Simulation summary

Formula & Space group & Case & Functional & Remark & Result & observed \\
\hline
stannite Cu$_{2}$ZnSnSe$_{4}$ & - & silicon substituting for selenium, sublattice concentration 1/16 & r²SCAN & - & cell length a 5.668 Å; cell length c 11.46 Å; mean dopant-site bond length (CN = 4) 2.389 Å; atomic volume change ΔΩ/Ω$_{0}$ -0.479 % & - \\
Ag$_{5}$BiF$_{8}$ & I$\bar{4}$m2 & - & r²SCAN & - & zz component of the Bi electric-field-gradient tensor in its principal axis system 0.68 ×10²¹ V/m²; η of the EFG at Bi 0.00; Bi NQCC (absolute value) 6.93 MHz; highest-frequency Bi NQR line 1.16 MHz & - \\
Ag$_{8}$Sn$_{3}$ (100) surface & C2/m & 9.1 Å slab & HSE & doubtful: it includes the strain energy of another functional's geometry & surface energy γ 0.77 J/m2 & - \\
Y$_{4}$PtAl & F$\bar{4}$3m & - & r²SCAN & - & free-carrier plasma energy without interband screening 1.64 eV; position of the lowest plasmon resonance 12.82 eV; solar-weighted absorptance of an optically thick sample 43 %; luminous transmittance T$_{lum}$ for a 10 nm thin film 23 %; avg. Im ε$_{inter}$ for λ from 800 to 2500 nm 34 & - \\
orthorhombic MgSnN$_{2}$ & - & - & GW (G₀W₀@r2SCAN) & - & theoretical bandgap energy 2.55 eV & MgSnN2 (alloy, Fm-3m): band gap = 2.3 eV \\
Pb$_{2}$BiSbO$_{8}$ & Cmmm & - & r²SCAN & - & r2SCAN E$_{g}$ w/o SOC 0.44 eV & - \\
PtIn$_{6}$Ga$_{2}$O$_{8}$ & Fm$\bar{3}$m & - & r²SCAN & - & largest principal value of the lattice thermal conductivity tensor at 300 K calculated with the r²SCAN functional 11.53 W m-1 K-1 & - \\
Ni2MnIn & I4/mmm & - & r²SCAN & - & imaginary part of the interband dielectric function at 0.5 eV 9.3; imaginary part of the interband dielectric function at 0.75 eV 9.6; imaginary part of the interband dielectric function at 1 eV 12; imaginary part of the interband dielectric function at 1.25 eV 9.5; imaginary part of the interband dielectric function at 1.5 eV 11; imaginary part of the interband dielectric function at 2 eV 13 & - \\
VNiAl & Cmcm & - & r²SCAN & - & mean Bader basin volume V$_{Bader}$ of V 11.6 Å³; mean Bader basin volume V$_{Bader}$ of Ni 17.8 Å³; mean Bader basin volume V$_{Bader}$ of Al 7.9 Å³ & - \\
Ba$_{2}$NiF$_{6}$ & P$\bar{3}$m1 & - & PET-OMat-S (machine-learned potential) & - & bulk modulus 70 GPa & - \\
Sc$_{5}$TiAs$_{6}$ & C2/m & - & r²SCAN & - & optical reflectivity R at 450 nm 43 %; optical reflectivity R at 550 nm 43 %; optical reflectivity R at 633 nm 43 %; optical reflectivity R at 650 nm 42 % & - \\
Cs$_{3}$PrAc$_{2}$Se$_{6}$ & C2/m & - & r2SCAN+rVV10 & 4f levels left out & theoretical bandgap energy 2.50 eV & - \\
BaGa12O19 & P63mc & - & r²SCAN & - & Fröhlich coupling constant α for electrons 1.33; electron-polaron binding energy E$_{b}$ 95 meV; e⁻ polaron eff. mass 0.35 m₀; mean energy of the longitudinal polar phonons 70 meV & - \\
C$_{2}$H$_{6}$K$_{3}$O$_{8}$P & P$\bar{1}$ & - & r2SCAN+rVV10 & - & V/N 11.9 A^3/atom & volume = 12.35 Å³/atom (296 K, diffraction) \\
W$_{2}$MoTe$_{2}$Se$_{4}$ & P3m1 & - & r2SCAN+rVV10 shifted to the HSE06 gap & - & refractive index in the long-wavelength limit 3.59; high-frequency relative permittivity 12.9; refractive index n (λ = 589 nm) 4.07; long-wavelength birefringence 0.798; birefringence Δn at 589 nm 1.034; photon energy at which the direct absorption coefficient reaches 1 μm⁻¹ 1.65 eV & - \\
BaSb$_{2}$O$_{6}$ & Fddd & - & r²SCAN & - & effective hole mass parallel to b 2.5 m₀; hole eff. mass (c direction) 3.5 m₀; hole effective mass along a 3.7 m₀ & - \\
TaMnCoRu & F$\bar{4}$3m & - & r²SCAN & - & average QTAIM charge of Ta 1.21 e; average QTAIM charge of Mn 0.58 e; average QTAIM charge of Co -0.53 e; average QTAIM charge of Ru -1.26 e & - \\
RbNb(AsO$_{4}$)$_{2}$ & C2/m & - & r²SCAN & - & bulk modulus 29 GPa & - \\
Sr$_{5}$Nb$_{5}$O$_{17}$ & Pnnm & - & r²SCAN & - & density of electronic states at ε$_{F}$ 0.14 per eV per atom & - \\
Al$_{4}$P$_{2}$AsSb & Pmm2 & P = 2 GPa & r²SCAN & - & wavenumber of the lowest-lying optical phonon at the Brillouin zone centre (negative if imaginary) 74.29 1/cm; isotropic average of the lattice thermal conductivity tensor at 300 K 39.95 W m-1 K-1; direction-averaged lattice contribution to the thermal conductivity at 300 K with every element isotopically pure 40.65 W m-1 K-1 & - \\
Ti$_{5}$WC$_{5}$ & C2/m & - & r²SCAN & - & elastic stiffness C11 495 GPa; elastic stiffness C12 115 GPa; elastic stiffness C13 131 GPa; elastic stiffness C22 536 GPa; elastic stiffness C23 110 GPa; elastic stiffness C33 493 GPa & - \\
Sr$_{2}$Y$_{2}$O$_{5}$ (110) surface & Cmce & - & r²SCAN & perhaps lowered by a distortion & surface energy γ 1.13 J/m2 & - \\
AsP$_{3}$ & Cm & - & r2SCAN+rVV10 & - & mean Bader basin volume V$_{Bader}$ of As 23.1 Å³; mean Bader basin volume V$_{Bader}$ of P 22.5 Å³ & - \\
Pd$_{2}$InO$_{4}$ & I4$_{1}$/a & - & r²SCAN & - & zz component of the In electric-field-gradient tensor in its principal axis system 12.0 ×10²¹ V/m²; η of the EFG at In 0.00; In NQCC (absolute value) 224 MHz; highest-frequency In NQR line 37.3 MHz; zz component of the O electric-field-gradient tensor in its principal axis system -7.42 ×10²¹ V/m²; η of the EFG at O 0.37 & - \\
Ni$_{4}$Pd$_{5}$Cu & P4/mmm & - & r²SCAN & - & mean Bader basin volume V$_{Bader}$ of Ni 10.8 Å³; mean Bader basin volume V$_{Bader}$ of Pd 15.1 Å³; mean Bader basin volume V$_{Bader}$ of Cu 11.1 Å³ & - \\
CaNbIr2Al & I-4m2 & - & r²SCAN & - & shortest Ir–Al distance 2.56 Å; shortest Nb–Ir distance 2.56 Å; shortest Ca–Ir distance 3.21 Å & - \\
KTaI$_{3}$Cl$_{3}$ & R3m & - & r2SCAN+rVV10 & - & energy above the hull (EAH) 68 meV/atom; cohesive energy (E$_{coh}$) 3.47 eV atom⁻¹; ρ 3.77 g cm⁻³; E$_{form}$ (SOC) -1.269 eV atom⁻¹ & - \\
Ni12AlAs3 & P4/mmm & - & r²SCAN & - & formation energy per atom -0.21 eV atom⁻¹ & - \\
NbRuIrZn & F$\bar{4}$3m & - & r²SCAN & - & shortest Nb–Ir distance 2.67 Å; shortest Nb–Ru distance 2.67 Å; shortest Ru–Zn distance 2.67 Å & - \\
La$_{5}$Ga & C2/m & - & r²SCAN & - & V/N 34.5 A^3/atom & - \\
Ba$_{3}$TiNb$_{2}$O$_{9}$ & P$\bar{3}$m1 & - & r2SCAN+U & - & formation energy per atom -3.28 eV atom⁻¹ & - \\
CdZn$_{2}$Te$_{3}$ & Cc & gap: own, wavelength: 589, thickness: 500 & r2SCAN with independent particles and HSEsol's gap & - & variation of the optical absorption onset with polarisation 0.01 eV; absorption coefficient at 589 nm 2.21 per μm; theoretical maximum solar cell efficiency for a film 500 nm thick 22.1 %; ε$_{∞}$ (IPA) 7.49 & - \\